{"compound": "lithium iron(III) oxide", "space_group": "Pna2_1, #33", "observed": "LiFeO2 (tetragonal, I41/amd): ordered moment 4.5 μB (for Fe, 77 K)", "method": "r²SCAN+U", "largest site-resolved magnetic moment [Bohr magnetons]": 3.71, "Js [T]": 0.00, "energy advantage of parallel spin alignment over the best alternative arrangement [meV per magnetic atom]": -252}
{"compound": "vanadium monoxide", "space_group": "Pbcm, #57", "system": "transition: Néel", "method": "r²SCAN+U fit to orders", "Weiss constant from a fit to ordered spin states [K]": -2755}
{"compound": "antimony oxysulfide", "space_group": "P2_1/m, #11", "observed": "Sb2OS2 (P-1): volume 21.36 Å³/atom (diffraction)", "method": "optB86b-vdW", "cell volume per atom [Å³/atom]": 20.8}
{"compound": "NaPrCl4", "space_group": "P3, #143", "method": "r²SCAN+rVV10", "cell volume per atom [Å³/atom]": 23.3}
{"compound": "RuIr", "space_group": "R-3m, #166", "system": "Ag_Ru, 1 in 16", "method": "DFT (PBEsol)", "density of states within about 0.4 eV of the Fermi energy [states/eV per atom]": 0.939}
{"compound": "zirconium nitride iodide", "space_group": "P2_1/c, #14", "method": "hybrid DFT (HSE06)", "theoretical VBM–CBM gap [eV]": 2.50}
{"compound": "rocksalt sodium fluoride", "space_group": "Fm-3m, #225", "system": "at 1.5 GPa", "observed": "NaF (Fm-3m) at ambient pressure: volume 12.49 Å³/atom (341 K, diffraction)", "method": "DFT (LDA)", "cell volume per atom [Å³/atom]": 10.9}
{"compound": "BaReO3", "space_group": "Pn-3, #201", "method": "DFT (r2SCAN)", "largest site-resolved magnetic moment [Bohr magnetons]": 0.68, "Js [T]": 0.00, "spin polarization ratio at the Fermi energy (absolute value) [%]": 0.0, "energy advantage of parallel spin alignment over the best alternative arrangement [meV per magnetic atom]": -74}
{"compound": "CoBeAl", "space_group": "I4mm, #107", "method": "DFT (r2SCAN)", "remark": "the magnetic order is undecided", "largest site-resolved magnetic moment [Bohr magnetons]": 0.47, "Js [T]": 0.13, "spin polarization ratio at the Fermi energy (absolute value) [%]": 47, "energy advantage of parallel spin alignment over the best alternative arrangement [meV per magnetic atom]": 1}
{"compound": "Na3ScIn2S6", "space_group": "C2/m", "method": "LDA (VWN)", "remark": "doubtful", "average electron effective mass [m0]": 0.56}
{"compound": "Li2ZnSiO4", "space_group": "Pmn21", "method": "DFT (r2SCAN)", "ΔEf [eV/atom]": -2.50}
{"compound": "Li6UO6", "space_group": "R-3m", "method": "DFT (r2SCAN)", "magnetic moment [μB per atom]": 0.00}